DFT results

Q: What does r2SCAN+rVV10 give for Ba4S3Te in No. 65?
A: The vibrational Helmholtz free energy at 50 K is 21 meV per atom, the vibrational Helmholtz free energy at 100 K is 14 meV per atom, the vibrational Helmholtz free energy at 200 K is -13 meV per atom, the vibrational Helmholtz free energy at 298 K is -51 meV per atom, the vibrational Helmholtz free energy at 600 K is -213 meV per atom and the vibrational Helmholtz free energy at 1000 K is -487 meV per atom.

Q: What does SevenNet-0 (machine-learned potential) give for RhZr3 in No. 223 (remark: without LO-TO splitting)?
A: The ω_max(Γ) is 155 cm-1.

Task: estimate the r2SCAN+rVV10 result for HNS7 in No. 62.
Answer: cell volume per atom 22 A^3/atom

As measured, LuVO4 (I41/amd) has a volume of 12.80 Å³/atom (298 K, diffraction).
Task: estimate the rVV10 result for zircon-type LuVO4 in I41/amd.
Answer: cell volume per atom 13 A^3/atom

Task: estimate the LDA result for AlOTi3 in No. 63.
Answer: theoretical band gap 0.0 eV

Task: estimate the r²SCAN result for CuGa2Pd3 in No. 72.
Answer: real relative permittivity (n² − k²) at 633 nm -6.8 and absorptive part ε2 of the complex permittivity for 633 nm light 24

Experimentally, In(OH)3 (Im-3) has a formation enthalpy of -1.33 eV/atom (298 K).
Task: estimate the PBE result for In(OH)3 in R-3.
Answer: E_f -1.2 eV per atom

Q: What does r²SCAN give for Cu2ZnO4 in I41/amd?
A: The mass-specific isochoric heat capacity at 298 K is 0.508 J/g·K.

Task: estimate the r²SCAN result for MgPPd2 in No. 62.
Answer: minimum Pd–P interatomic distance 2.39 Å and minimum Mg–P interatomic distance 2.69 Å

Task: estimate the r²SCAN result for AlIn3Zr4 in No. 123.
Answer: cell volume per atom 21 A^3/atom

Q: What does r²SCAN give for O6SnSr2Zr in No. 225?
A: The frequency of the uppermost O NQR line is 0.626 MHz.

Q: What does r²SCAN give for AlNi4Y in No. 65?
A: The bulk resistivity at room temperature is 13 μΩ cm.